At the r2SCAN level, CsC2O2(1 1 1) [C2/m] (outermost layer O, subsurface C, from the bulk band edges) shows a CBM depth below vacuum of 1.5 eV.

At the r2SCAN level, V2PdPt3 [Cmmm] shows an EFG Vzz (V) of 3.41 ×10²¹ V/m², a V quadrupolar coupling magnitude of 4.29 MHz, a highest zero-field quadrupole resonance frequency of the V nuclei of 0.918 MHz, an EFG Vzz (Pd) of -4.48 ×10²¹ V/m² and an electric field gradient asymmetry η at the palladium nucleus of 0.70.

According to r2SCAN, La5Pd2Ge2 [Cmce] has a smallest germanium–germanium separation d_min of 2.88 angstrom and a minimum lanthanum–palladium bond distance d_min of 3.07 angstrom.

According to r2SCAN, Y2Os3Si [P63/mmc] (remark: the magnetic order is undecided) has a magnetic moment per atom of 0.3 Bohr magnetons per atom.

According to r2SCAN shifted to the HSE06 gap, FeRuP4 [P2/m] has a calculated offset of the absorption onset above the band gap of 0.65 eV, a threshold energy for direct absorption of 10 per micrometer of 1.92 eV, a direct optical absorption coefficient α at λ = 589 nm of 9.4 per μm and an ideal solar cell efficiency for a 0.5 μm thick absorber with direct absorption only of 15.3 %.

According to r2SCAN+rVV10 shifted to the HSE06 gap, RbAgYBr6 [C2] has a nb(589 nm) of 1.65, a RI at 589 nm (vibration direction 28° from a) of 1.73 and a 589 nm refractive index for polarization 33° off the c-axis of 2.19.

At the r2SCAN level, BaCu2O2 [I41/amd] shows a misfit strain for the best symmetry-preserving match to Si(001) of 5.0 %, a MCIA on the silicon (001) substrate for mismatch up to 2% of 133 Å², a lattice mismatch strain with Si(001) for the best simple match that retains symmetry of 5.0 % and a misfit strain for the best simple lattice match to Si(001) of 5.0 %.

According to optB88-vdW, a selenium substitutional on chlorine (Se_Cl) in LiH3N3C3O3Cl [R3m] (1 in every 4 substituted) has a total spin magnetic moment of the cell of 1 μ_B and a maximum local spin moment of 0.500 μ_B.

According to r2SCAN, ErRhGa [Pnma] has a ρλ along the worst axis of 46.1 ×10⁻¹⁶ Ω m².

According to revPBE+D3, Mn3Ta2O8 [I41/a] (remark: D3 may have made this false) has a length of lattice vector a of 11.229 angstrom and a cell length c of 9.788 angstrom. Experiment gives it a = 11.273 Å (tetragonal anion-deficient fluorite-related, 300 K, powder neutron diffraction).

According to r2SCAN+rVV10, Pd(SO4)2 [C2/m] (calculated at 600 K) has a frequency below which phonons contribute 50% of κL in 100 nm grains of 81 cm⁻¹.

At the ωB97X level, KIn2F7 [Cmmm] shows a calculated minimum direct energy gap of 11.25 eV.

According to r2SCAN, Nb2MoRh [P4/mmm] has an EFG Vzz (Nb) of 1.18 ×10²¹ V/m², an electric field gradient asymmetry η at the niobium nucleus of 0.00, a Nb quadrupolar coupling magnitude of 9.15 MHz, a highest zero-field quadrupole resonance frequency of the Nb nuclei of 1.53 MHz, an EFG Vzz (Mo) of 5.13 ×10²¹ V/m² and an electric field gradient asymmetry η at the molybdenum nucleus of 0.00.

At the r2SCAN+rVV10 level, the Pd-terminated PdCoO2(0001)/gold(001) interface shows an ideal work of separation of 3.48 J/m2, a work of adhesion (limited to the metal's work of cohesion) of 2.79 J/m2, an angle of contact of 0 degrees and a separation between the metal and substrate slabs of 2.23 angstrom.

At the r2SCAN level, La3GdN4 [P1] shows an E_hull of 23 meV atom⁻¹, an energy of cohesion of 5.94 eV/atom and a theoretical density of 7.30 g cm⁻³.

According to r2SCAN, LaMgSi2 [I41/amd] has a plasma frequency along the a axis of 3.5 eV and a c-axis plasma frequency of 2.1 eV.

At the r2SCAN+D3(BJ) level, titanium tritelluride [P21/m] shows a calculated electronic band gap of 0.0 eV.

At the MACE-MPA-0 (machine-learned potential) level, Au4Cu3Zn [I4/mmm] shows a compression modulus of 126 GPa.

At the PBEsol level, Mg2Sn2GeO8 [C2/m] shows an average electron effective mass of 0.29 m0.

At the PBEsol level, MgHgZnS3 [Imm2] shows a calculated minimum direct energy gap of 1.211 eV.

According to r2SCAN, NbWMo2B4 [Amm2] has a B 2p electron count per atom (filled states) of 2.5 and an occupied B 2p band centre relative to EF of -5.40 eV.

At the a learned potential level, silicon aluminum titanium oxide glass (Al/(Si+Al+Ti) = 0.12, Ti/(Si+Al+Ti) = 0.05) shows a mass per unit volume of 2.241 g cm⁻³, a total atomic number density of 66.135 atoms/nm³ and an average cation coordination of 4.021.

According to r2SCAN with HSE06 band edges, N on S's site in Cu2B2SeS3 [C2] (site 2b at 0 0.72 0.5, in the growth that favours it most) has a formation energy (EF = Eg/2) of 2.07 eV.

According to r2SCAN, RbTmO2 [R-3m] (remark: 4f levels left out) has an E_hull of 0.0 meV atom⁻¹ and a theoretical density of 7.27 g cm⁻³.

At the r2SCAN level, Sc2Cu3Si [P63/mmc] shows a shear modulus of 75.7 GPa, a Young's modulus of elasticity of 189 GPa, a negative ratio of transverse to axial strain of 0.25, a theoretical density of 5.81 g cm⁻³, a bulk modulus of elasticity of 125 GPa and an A^U of 0.05.

At the r2SCAN level, MgRhGe2 [Cmcm] shows an absorption cross section per particle volume (C_abs/V) for a small sphere immersed in water, 400 to 700 nm of 14 μm²/μm³ and an absorption cross section per particle volume (C_abs/V) for a small sphere immersed in water, 700 to 1350 nm of 5.1 μm²/μm³.

According to HSE06, Mg2AuAg [I-4m2] has a DOS near EF (about ±0.2 eV) of 0.182 states/eV per atom and a mean Fermi speed of 12.05 10⁵ m/s.

At the PBEsol, with the gap widened to HSE06's level, HgCd2SeS2 [Cmc21] shows an ε∞ (scissor-corrected to the HSE06 gap) of 6.4 and a total (electronic + ionic) dielectric constant with the gap shifted to that of HSE06 of 11.5.

At the r2SCAN level, La2MnAlS6 [P21/c] shows an E_hull of 52 meV atom⁻¹, an energy of cohesion of 5.03 eV/atom and a theoretical density of 4.34 g cm⁻³.

According to r2SCAN, AgRhGeS4 [Imma] has an rms vibrational amplitude of silver along a single axis at T = 0 K of 0.044 angstrom, an rms vibrational amplitude of rhodium along a single axis at T = 0 K of 0.032 angstrom, an rms vibrational amplitude of germanium along a single axis at T = 0 K of 0.041 angstrom and an rms vibrational amplitude of sulfur along a single axis at T = 0 K of 0.046 angstrom.

At the r2SCAN+U level, layered perovskite Rb2NiF4 (calculated at 300 K) shows a lattice thermal conductivity κL of an individual 100 nm crystallite along the a axis of 2.6 W/mK, a lattice thermal conductivity along the b axis within a single 100 nm grain of 2.6 W/mK and a c-axis lattice thermal conductivity of a single 100 nm grain of 1.1 W/mK.

According to an optimally tuned hybrid (PBE-based), InGeS3 [P-31m] has a tuned fraction of short-range exact exchange of 24.2 % and a mean-square spread of the Wannier orbital chosen for optimal tuning of 4.72 Å².